Calculated properties

Calculations on orthorhombic Re3Ti (space group Immm, #71) with PBEsol+DMFT at 600 K with a fixed double counting yield a minimum of the magnetic-ion character at the VBM and at the CBM (DMFT, 0 if gapless or if the gap is set by a wide band) of 0.00 %.
Calculations on a PtTe2/PtSSe van der Waals heterostructure with r²SCAN+rVV10 with HSE06 band edges (remark: this method failed a lab check: barrier for holes) yield a hole barrier from the bottom layer into the top layer of -1.40 eV.
With HSE06 hybrid DFT, we obtain for tetragonal PbLiTeF (space group P4/nmm, #129) (at p = 6 GPa) a calculated smallest direct gap of 1.579 eV.
With r2SCAN meta-GGA, we obtain for monoclinic ordered FeSe1.5S0.5 (space group Pm, #6) a conduction-band Fröhlich electron–phonon coupling constant of 0.317, an electron polaron binding energy of 13 meV, an electron polaron effective mass of 2.0 m_0, a hole Fröhlich coupling constant of 0.194, a polaron binding energy for holes of 8.2 meV and a hole polaron effective mass of 0.79 m_0.
With r²SCAN with HSE06 band edges, we obtain for a H monovacancy in orthorhombic lead iodide hydroxide (space group Pnma, #62) (assuming phase equilibrium with the bulk decomposition products) (remark: further charges may be stable) a defect formation energy ΔH_D,q (q = -1, E_F = E_V) of 2.23 eV.
Calculations on mobile electrons in monoclinic lanthanum diphosphide (space group Cc, #9) with r²SCAN with spin–orbit coupling (remark: The undoped crystal's own electrons and holes change the coefficient by 10 μV/K or more up to 10¹⁸ per cm³ at 900 K, and the second set's often at heavier doping and lower temperature too. Those values hang on the gap, and on giving electrons and holes the same relaxation time. r2SCAN usually makes a gap too narrow. HSE06 gives these bands a gap of 1.02 eV) yield a maximum PF/τ at 300 K of 3.5 ×10¹⁰ W/(m K² s), a maximum PF/τ at 600 K of 10 ×10¹⁰ W/(m K² s) and a maximum PF/τ at 900 K of 17 ×10¹⁰ W/(m K² s).
With MACE-MPA-0 (machine-learned potential), we obtain for a neutral Pb monovacancy (next to 1 S and 3 Te) in monoclinic Cd5Pb3S6Te2 (space group Cm, #8) (32-atom supercell, elemental reference states) a ΔE_f of 1.06 eV.
Calculations on the (001) surface of La3Ag3In (space group P-1) (14.6 Å film) with SevenNet-0 (machine-learned potential) yield a surface formation energy of 0.59 J/m².
Calculations on trigonal Sr2BaSb2 (space group P-3m1, #164) (T/K = 300) with r²SCAN+rVV10 yield a lattice thermal conductivity along the a axis within a single 100 nm grain of 1.3 W/mK, a lattice contribution to the thermal conductivity along b within one grain of size 100 nm of 1.3 W/mK and an intragrain lattice thermal conductivity along c for a grain size of 100 nm of 1.5 W/mK.
Calculations on mobile electrons in monoclinic SnScAuTe3 (space group P21/m, #11) with HSE06 with spin–orbit coupling yield a Seebeck coefficient S at T = 900 K and doping concentration 1e+18 cm⁻³ of 50 μV K⁻¹, a Seebeck coefficient S at T = 900 K and doping concentration 1e+19 cm⁻³ of -230 μV K⁻¹, a Seebeck coefficient S at T = 900 K and doping concentration 1e+20 cm⁻³ of -284 μV K⁻¹ and a Seebeck coefficient S at T = 900 K and doping concentration 1e+21 cm⁻³ of -118 μV K⁻¹.
Calculations on hexagonal Mg3Sc (space group P63/mmc, #194) with r2SCAN meta-GGA yield a magnitude of the Mg quadrupole coupling constant of 3.21 MHz and a highest NQR transition frequency for Mg of 0.893 MHz.
With r²SCAN with HSE06 band edges, we obtain for substitutional O on the S site in hexagonal gallium sesquisulfide (6a site (0.01, 0.67, 0.71), most favorable growth conditions for the defect) a defect formation energy ΔH_D,q (q = +2, E_F = E_V) of 1.31 eV, a defect formation energy ΔH_D,q (q = +1, E_F = E_V) of 0.33 eV, a defect formation energy ΔH_D,q (q = 0, E_F = E_V) of 0.52 eV, a defect formation energy ΔH_D,q (q = -1, E_F = E_V) of 3.72 eV and a defect formation energy ΔH_D,q (q = -2, E_F = E_V) of 6.39 eV.
With r2SCAN meta-GGA, we obtain for monoclinic RuLaCa2O6 (space group Pc, #7) (T/K = 300) a phonon thermal conductivity of 2.1 W/mK, a κ_L (isotopically pure) of 2.1 W/mK, a lattice thermal conductivity at a crystallite size of 100 nm of 1.6 W/mK, a lattice thermal diffusivity of 0.83 mm²/s, a constant-volume heat capacity of 2.52 MJ/(m³ K) and an anharmonic phonon linewidth as a percentage of phonon frequency (weighted by heat capacity) of 3.2.
With r²SCAN+U, we obtain for triclinic Mn23CdF48 (space group P1, #1) a formation energy from the elements of -2.93 eV atom⁻¹.
With r2SCAN meta-GGA, we obtain for monoclinic TaNaS6 (space group Cc, #9) a principal EFG component V_zz at the Na site of -0.50 ×10²¹ V/m², an EFG asymmetry parameter η at the Na site of 0.73, a magnitude of the Na quadrupole coupling constant of 1.25 MHz, a highest NQR transition frequency for Na of 0.677 MHz, a principal EFG component V_zz at the Ta site of 9.92 ×10²¹ V/m² and an EFG asymmetry parameter η at the Ta site of 0.57.
As measured, C6H7BrN2O2 (Fdd2) has a volume of 11.06 Å³/atom (293 K, diffraction). Calculations on orthorhombic C6H7BrN2O2 (space group Fdd2, #43) with r²SCAN+rVV10 yield an atomic volume of 10.5 Å³/atom.